Calculated properties

| Compound | Space group | Method | Remark | E_f [eV/atom] | expt. |
|---|---|---|---|---|---|
| Sr2NiRhO6 | I4/m | r2SCAN+U | - | -1.9 | - |
| Mn5Pt4Sb4 | P-43m | PBE | - | -0.2 | - |
| Si6C5Ge | P3m1 | rev-vdW-DF2 | - | -0.1 | - |
| Cs9Ni8O17 | P-1 | r2SCAN | - | -1.3 | - |
| CaZn(SeCN)4 | P-1 | r2SCAN | - | -0.1 | - |
| Pm2Zn6Si3 | P-62m | r2SCAN | - | -0.5 | - |
| Ca2Au2Pb | P4/mbm | PBE | - | -0.7 | - |
| ScRe2O6 | P21/c | r2SCAN | - | -2.3 | - |
| Sr2Rh3As | R-3m | r2SCAN | - | -0.6 | - |
| Rh3IrAl4 | I4/mmm | r2SCAN | - | -1.1 | - |
| CoSbO4 | I41md | HSE06 | - | -1.3 | - |
| BiSF | Pmn21 | vdW-DF-cx | - | -1.3 | - |
| VW2CAs | Cmcm | r2SCAN | - | -0.1 | - |
| YBi2O3 | P-3m1 | r2SCAN+rVV10 | - | -2.1 | - |
| high-temperature GeS2 | - | r2SCAN+rVV10 | - | -0.4 | formation enthalpy -125 kJ/mol, or -0.431 eV per atom (at 298 K, by fluorine bomb calorimetry) |
| Zr6N7 | R3 | r2SCAN | - | -1.6 | - |
| Cs2ZrF6 | P-3m1 | PBE0 | - | -3.6 | - |
| PbGe4S5 | Amm2 | vdW-DF3-opt2 | - | -0.3 | - |
| epsilon-Ag2V4O11 | C2/m | r2SCAN+rVV10 | - | -2.1 | - |
| Th2Sb2AsS | P4mm | r2SCAN+rVV10 | - | -1.4 | - |
| Rb2Cu2TiSe4 | P42/nnm | r2SCAN+rVV10 | - | -1.1 | - |
| Rb2OsO4 | Cmc21 | r2SCAN | - | -1.6 | - |
| Hg7Br4 | P2/m | r2SCAN+D4 | - | -0.3 | - |
| ThCr2Si2-type LaPd2As2 | - | PBE | doubtful: it includes the strain energy of another functional's geometry | -0.9 | - |
| LiScSe2 | C2/m | r2SCAN+D4 | - | -1.8 | - |
| V3RuOs2Be2 | C2 | PBE | - | -0.3 | - |
| spinel ZnCo2S4 | - | PBE | - | -0.5 | - |
| Hg6Si2O7 | C2/m | PBE | - | -1.3 | - |
| CrPS3 | P31m | r2SCAN | - | -0.6 | - |
| Li5CrMn3P4 | Cm | r2SCAN | - | -0.7 | - |
| RbTlPt3Se4 | Cm | r2SCAN+rVV10 | - | -0.6 | - |
| Hf2Al3C4 | P63/mmc | PBEsol | - | -0.5 | - |